Calculated properties

Experimentally, La2O2(SO4) (C2/c) has a Debye temperature of 360 K (powder, calorimetric, common value for Y, La, Eu compounds, ±50 K). When lanthanum oxysulfate in C2/c is calculated with r2SCANh, the θ_D is 389 K. As measured, YAuGe (P63mc) has a Debye temperature of 289 K (calorimetric, T^3 term of the low-temperature specific heat). We ran HSEsol on YAuGe in P6₃mc and found that its θ_D is 302 K.